Simulation summary

[PBE0] rock-salt cadmium sulphide, -0.5% uniaxial strain along [111]: computed band gap = 1.5 eV [experimental value: unstrained CdS (phase not stated): band gap 2.42 eV (direct, bulk)]
[r2SCAN] Y₃IrPd₂Sn₃ (#189): states at the Fermi level = 0.43 per eV per atom
[r2SCAN+rVV10] Mg₂CdTe₃ (#9): vibrational free energy (50 K) = 25 meV/atom, vibrational free energy (100 K) = 18 meV/atom, vibrational free energy (298 K) = -46 meV/atom, vibrational free energy (600 K) = -204 meV/atom, vibrational free energy (1000 K) = -473 meV/atom
[HSE06] BaTiO3 (Amm2): volume = 13 Å³ per atom [experimental value: volume 12.87 Å³/atom (diffraction)]
[r2SCAN] Ir2Sn3 (C2/c): states at the Fermi level = 0.34 per eV per atom
[r2SCAN+rVV10] BaPbSi₂O₆ (#4): volume = 15 Å³ per atom [experimental value: BaPbSi2O6 (Cmcm): volume 15.51 Å³/atom (296 K, diffraction)]
[r2SCAN+U] GaV₂O₄ (#141): mean Bader basin volume (Ga) = 8.8 Å³, mean Bader basin volume (V) = 8.4 Å³, mean Bader basin volume (O) = 12.0 Å³
[HSE06] Tl(HF)₂(AsF₆)F₂ (#14): computed band gap = 4.0 eV
[r2SCAN] MgCuAgZn (#216): reflectance (450 nm) = 56 %, reflectance (550 nm) = 41 %, reflectance (633 nm) = 85 %, reflectance (650 nm) = 88 %
[MACE-MPA-0 (machine-learned potential)] Pd5Ge (Cmme) (remark: without LO-TO splitting): top optical phonon = 221 cm⁻¹
[HISS] Ge₂ZrF₈ (#12), ultrathin sheet, 1 layer: computed band gap = 6.7 eV
[r2SCAN] TaPtCu (#187): absorption of a small sphere in water (400 to 700 nm) = 9.2 μm²/μm³, absorption of a small sphere in water (700 to 1350 nm) = 6.9 μm²/μm³
[r2SCAN] Ag₂Sb (#12): colour CIELAB (L*) = 82, colour CIELAB (a*) = 2, colour CIELAB (b*) = 0.00, colour CIELAB (C*) = 2
[PET-OMat-S (machine-learned potential)] Mg₄NiRh (#65), -3% biaxial strain in the (010) plane, other dimensions held: lowest optical phonon at the zone centre (negative if imaginary) = 130.3 cm⁻¹
[r2SCAN+U] Bi4Ni4O11 (Pnma): density = 8.31 g/cm³
[r2SCAN+rVV10] Ni₃S₂(101̄1) (R32)/K₂S₃(100) (Cmc2₁) interface (remark: this method failed a lab check: work of separation): work of separation = 0.65 J/m²
[r2SCAN] TiSiSb, film with its surfaces parallel to the (100) planes, about 9 Å thick (on the ordered crystal's own axes), with Hf for the outermost Ti: work function = 4.1 eV
[r2SCAN] La₂FeCoGe₂C (#8): energy of formation = -0.6 eV per atom
[SevenNet-l3i5 (machine-learned potential)] Pt2Mo-type MoNi2 (Immm) (remark: without LO-TO splitting): top optical phonon = 235 cm⁻¹
[r2SCAN] SrIrIn₃Ga (#51): reflectance (450 nm) = 56 %, reflectance (550 nm) = 59 %, reflectance (633 nm) = 60 %, reflectance (650 nm) = 60 %
[SevenNet-l3i5 (machine-learned potential)] In₅NP₃As (#44): lowest optical phonon at the zone centre (negative if imaginary) = 52.76 cm⁻¹
[r2SCAN+SOC] Ag₃Sb (#59), +2.25% biaxial strain in the (010) plane, other dimensions held: computed band gap = 0.0 eV [experimental value: unstrained Ag3Sb (phase not stated): band gap 0 eV (metallic, no gap)]
[HSE06] NaMgNpBr₆ (#163): computed least direct gap = 3.78 eV
[r2SCAN] CaFeIrSi₂ (#119), V(Fe)⁰ center, Fe-rich: unrelaxed formation energy = 1.41 eV, change of net moment = 3.2 μB
[r2SCAN+rVV10] C₂₂H₁₈F₄I₂N₂S₂ (#2): electrons per atom (filled shells, S 3p) = 4.3, band centre from the valence band top (filled shells, S 3p) = -1.46 eV, electrons per atom (filled shells, I 5p) = 4.8, band centre from the valence band top (filled shells, I 5p) = -1.88 eV, electrons per atom (filled shells, F 2p) = 5.2, band centre from the valence band top (filled shells, F 2p) = -6.46 eV
[r2SCAN shifted to the HSE06 gap] InSbS4 (Imma): refractive index at 589 nm (along a) = 2.89, refractive index at 589 nm (along b) = 2.77, refractive index at 589 nm (along c) = 2.93
[HSE06+SOC] Cd₂SeS (#115), CB electrons: Seebeck coefficient at 600 K (doping 1e+18 per cm³) = -335 μV/K, Seebeck coefficient at 600 K (doping 1e+19 per cm³) = -155 μV/K, Seebeck coefficient at 600 K (doping 1e+20 per cm³) = -48 μV/K
[PET-OMat-S (machine-learned potential)] Fe₂CoGe (#123), +1% biaxial strain in the (100) plane, other dimensions held: lowest optical phonon at the zone centre (negative if imaginary) = 142.7 cm⁻¹
[r2SCAN] Pd6CuAl2 (Fmmm): nearest neighbours (Pd–Al) = 2.52 Å, nearest neighbours (Pd–Cu) = 2.58 Å
[r2SCAN] Zn10PbSn (I41/amd): energy of formation = 0.1 eV per atom
[r2SCAN] Ag₇Zr₆F₃₁ (#148), +0.5% uniaxial strain along [11-20]: mean electron mass = 0.75 electron masses
[r2SCAN+rVV10] W(110)/spinel-structured MgGa₂O₄(001) (remark: this method failed a lab check: a work of adhesion's change between two substrates): work of separation = 1.36 J/m², work of adhesion (at most twice the metal's surface energy) = 1.36 J/m², contact angle = 131 degrees